According to PBEsol, CaAlSiH (P3m1) (-3% biaxial strain in the (0001) plane) has an elastic constant C13 of 34.40 GPa, an elastic constant C33 of 67.47 GPa, an elastic constant C44 of 44.25 GPa, an energy relative to the unstrained cell of 18.25 meV/atom, a mean in-plane stress, positive in tension of -6.002 GPa and a Poisson's ratio (Hill average) of 0.234.
At the PBEsol level, GaBNP (P3m1) shows an elastic constant C13 of 49.55 GPa, an elastic constant C33 of 440.9 GPa, an elastic constant C44 of 85.28 GPa, a Poisson's ratio (Hill average) of 0.210, a Vickers hardness (empirical estimate) of 18.12 GPa and a longitudinal speed of sound in a polycrystal of 8.569 km/s.
According to PBEsol, breithauptite (NiSb) (P6₃/mmc) has an elastic constant C13 of 90.66 GPa, an elastic constant C33 of 203.3 GPa, an elastic constant C44 of 69.79 GPa, a Drude plasma energy (mean over directions) of 6.356 eV, a Drude plasma energy (in the basal plane) of 6.540 eV and a Drude plasma energy (along c) of 5.970 eV.
At the PBEsol level, hexagonal close-packed Zr shows an elastic constant C13 of 72.10 GPa, an elastic constant C33 of 173.2 GPa, an elastic constant C44 of 22.87 GPa, a Poisson's ratio (Hill average) of 0.354, a longitudinal speed of sound in a polycrystal of 4.585 km/s and a transverse speed of sound in a polycrystal of 2.181 km/s. In experiments on it, the C13 is 65.3 GPa (single crystal, 298 K), the C33 is 164.8 GPa (single crystal, ultrasonic), the C44 is 33 GPa (hexagonal, single crystal), the Poisson's ratio is 0.34 (alpha, hcp), the longitudinal speed of sound is 4.698 km/s (polycrystal, ultrasonic interferometry) and the transverse speed of sound is 2.22 km/s.
According to PBEsol, chalcopyrite LiGaTe₂ (at 0.5 gigapascals) has an elastic constant C13 of 28.13 GPa, an elastic constant C33 of 43.62 GPa, an elastic constant C44 of 18.33 GPa, a Poisson's ratio (Hill average) of 0.328, a longitudinal speed of sound in a polycrystal of 3.173 km/s and a transverse speed of sound in a polycrystal of 1.605 km/s.
According to PBEsol, ZnSiN₂ (P3m1) has an elastic constant C13 of 90.84 GPa, an elastic constant C33 of 401.6 GPa, an elastic constant C44 of 73.00 GPa, a Poisson's ratio (Hill average) of 0.281, a longitudinal speed of sound in a polycrystal of 8.006 km/s and a transverse speed of sound in a polycrystal of 4.421 km/s.
At the PBEsol level, InAl₂As₂Sb (I4̄m2) shows an elastic constant C13 of 45.61 GPa, an elastic constant C33 of 87.47 GPa, an elastic constant C44 of 40.22 GPa, a Poisson's ratio (Hill average) of 0.278, a Vickers hardness (empirical estimate) of 4.694 GPa and a longitudinal speed of sound in a polycrystal of 4.706 km/s.
According to GFN1-xTB (tight binding), WMoS₂Se₂ (P6̄m2) has an elastic constant C13 of 11.92 GPa, an elastic constant C33 of 78.15 GPa, an elastic constant C44 of 9.30 GPa and a Poisson's ratio (Hill average) of 0.266.